How well do first-principles methods describe fluorite CaF2?

Heat capacity at 300 K: calculated: r2SCAN, quasi-harmonic to first order, at constant pressure, with the electrons' part, if any 67.5 J/(K mol CaF2); r2SCAN meta-GGA 66.54 J/(K mol CaF2); DFT (PBEsol) 67.59 J/(K mol CaF2); first-order quasi-harmonic phonons in HSE06 (with r2SCAN's k-mesh correction) 68.4 J/(K mol CaF2); DFT-LDA 66.12 J/(K mol CaF2); PET-OMAD-S (machine-learned potential) 67.83 J/(K mol CaF2); a learned potential, quasi-harmonic to first order, at constant pressure, on a structure that the potential relaxed and DFT didn't 66.9 J/(K mol CaF2); DFT (PBE) 68.7 J/(K mol CaF2) | expt.: 67.03 J/(mol K) (heat capacity, fluorite, 298 K)
Thermal expansion at 300 K: calculated: PET-OMAD-S (machine-learned potential) 19.35 10⁻⁶/K; fully quasi-harmonic phonons in HSE06 (with r2SCAN's k-mesh correction) 23.3 10⁻⁶/K; first-order quasi-harmonic phonons in HSE06 (with r2SCAN's k-mesh correction) 20.7 10⁻⁶/K; DFT (PBE) 20.63 10⁻⁶/K; r2SCAN, quasi-harmonic to first order 18.4 10⁻⁶/K; DFT (PBEsol) 18.49 10⁻⁶/K; a learned potential, quasi-harmonic to first order, on a structure that the potential relaxed and DFT didn't 17.7 10⁻⁶/K; DFT-LDA 15.84 10⁻⁶/K; r2SCAN meta-GGA 18.4 10⁻⁶/K | expt.: 19 10⁻⁶/K (approximate); 18.85 10⁻⁶/K (at 273 K); 18.9 10⁻⁶/K (Kodak Irtran 3); 19.5 10⁻⁶/K
Volume: calculated: DFT (PBE) 13.96 Å³/atom; revPBE+D3 13.9 Å³/atom; DFT-LDA 12.59 Å³/atom; PET-OMat-S+D3(BJ) (machine-learned potential) 13.69 Å³/atom; TM 13.46 Å³/atom; HSE06 hybrid DFT 13.62 Å³/atom; SevenNet-l3i5 (machine-learned potential) 13.95 Å³/atom; r2SCAN meta-GGA 13.41 Å³/atom; PET-OMAD-S (machine-learned potential) 13.26 Å³/atom; PBE0 13.6 Å³/atom; DFT (PBEsol) 13.31 Å³/atom; MACE-MPA-0 (a learned potential that was trained on PBE), at its own relaxed structure and not DFT's 14.11 Å³/atom; revPBE+D3(BJ) 14.03 Å³/atom; SCAN 13.26 Å³/atom | expt.: 13.59 Å³/atom (diffraction); 13.50 Å³/atom (100 K, diffraction)